triclinic HgNa₃F₇ (P1) was studied in r2SCAN, harmonic, at constant volume, where its molar heat capacity at constant volume at 298 K (harmonic, r²SCAN) equals 246 J/(mol K).
Within r2SCAN, orthorhombic RuB₂ is found to have an energy above the hull (EAH) of 0.0 meV atom⁻¹, a cohesive energy (E_coh) of 6.54 eV/atom, a total DOS at the Fermi energy of 0.18 per eV per atom, an unenhanced Sommerfeld coefficient γ of 1.29 mJ/(mol K²) and a density ρ of 7.58 g/cm³. In the lab, RuB2 (Pmmn) shows a Sommerfeld coefficient of 1.65 mJ/(mol K²) (from 0.085 to 3 K, from the heat capacity, on a polycrystal) and a density of 7.567 g/cm³ (X-ray).
monoclinic WYN₃ (C2/c) was studied in r2SCAN, where its Cv (T = 50 K) equals 17.5 J/(mol K), its Cv (T = 100 K) equals 42.0 J/(mol K), its Cv (T = 200 K) equals 74.0 J/(mol K), its Cv (T = 298 K) equals 91.5 J/(mol K), its Cv (T = 600 K) equals 113.0 J/(mol K) and its Cv (T = 1000 K) equals 120.0 J/(mol K).
tetragonal Ni₃Ca₂P₄ (P4̄m2) was studied in PBEsol+DMFT, where its electronic specific heat coefficient equals 11.043 mJ/(mol K²).
Within r2SCAN+rVV10, amorphous Si68Ca32 oxide (remark: a learned potential made the glass) is found to have a lattice vibrational entropy at 300 K of 1.95 k_B per atom and a zero-point energy (ZPE) of 92.6 meV atom⁻¹.
TaMoFe4 (P-3m1) was studied in PBEsol+DMFT, where its electronic specific heat coefficient equals 43.212 mJ/(mol K²).
orthorhombic CrTi₃CN (Amm2) (in the unit cell of Ti₃MoCN) was studied in PBEsol+DMFT, where its electronic specific heat coefficient equals 17.496 mJ/(mol K²).
BaFe2Al9 (P6/mmm) was studied in r2SCAN, where its Cv (T = 50 K) equals 46 J/(mol K), its Cv (T = 100 K) equals 138 J/(mol K), its Cv (T = 200 K) equals 234 J/(mol K), its Cv (T = 298 K) equals 266 J/(mol K), its Cv (T = 600 K) equals 290 J/(mol K) and its Cv (T = 1000 K) equals 296 J/(mol K).
Within r2SCAN, cubic CrMg₆S₈ (Fm3̄m) is found to have an entropy of lattice vibrations at 50 K of 24 J/(mol K), an entropy of lattice vibrations at 100 K of 102 J/(mol K), an entropy of lattice vibrations at 200 K of 274 J/(mol K), an entropy of lattice vibrations at 298 K of 404 J/(mol K), an entropy of lattice vibrations at 600 K of 652 J/(mol K) and an entropy of lattice vibrations at 1000 K of 840 J/(mol K).
Within r2SCAN, orthorhombic Sn₇Mn₂La₃ (Cmmm) is found to have an energy above the hull (EAH) of 46 meV atom⁻¹, a cohesive energy (E_coh) of 3.96 eV/atom, a total DOS at the Fermi energy of 0.43 per eV per atom, an unenhanced Sommerfeld coefficient γ of 12.2 mJ/(mol K²), a density ρ of 7.08 g/cm³ and a SOC-corrected formation energy of -0.539 eV/atom.
Within r2SCAN, BaMgAgAl (R3m) is found to have an energy above the hull (EAH) of 71 meV atom⁻¹, a cohesive energy (E_coh) of 2.73 eV/atom, a total DOS at the Fermi energy of 0.59 per eV per atom, an unenhanced Sommerfeld coefficient γ of 5.52 mJ/(mol K²) and a density ρ of 4.16 g/cm³.
tetragonal SnPtO₄ (I4₁md) was studied in r2SCAN, where its Cv (T = 50 K) equals 14.4 J/(mol K), its Cv (T = 100 K) equals 44.4 J/(mol K), its Cv (T = 200 K) equals 84.0 J/(mol K), its Cv (T = 298 K) equals 108.0 J/(mol K), its Cv (T = 600 K) equals 136.2 J/(mol K) and its Cv (T = 1000 K) equals 144.6 J/(mol K).
Within r2SCAN, harmonic, at constant volume, monoclinic Sc₅O₅N (C2/m) is found to have a molar heat capacity at constant volume at 298 K (harmonic, r²SCAN) of 213 J/(mol K).
Ag2BeSnSe4 (I-4) was studied in r2SCAN, harmonic, at constant volume, where its molar heat capacity at constant volume at 298 K (harmonic, r²SCAN) equals 185.6 J/(mol K).
Within PBEsol+DMFT, hexagonal IrTiGe (P6̄m2) is found to have an electronic specific heat coefficient of 5.418 mJ/(mol K²).
perovskite CrInO₃ was studied in r2SCAN+U, where its Cv (T = 50 K) equals 12.5 J/(mol K), its Cv (T = 100 K) equals 34.5 J/(mol K), its Cv (T = 200 K) equals 72.5 J/(mol K), its Cv (T = 298 K) equals 94.0 J/(mol K), its Cv (T = 600 K) equals 115.5 J/(mol K) and its Cv (T = 1000 K) equals 121.0 J/(mol K).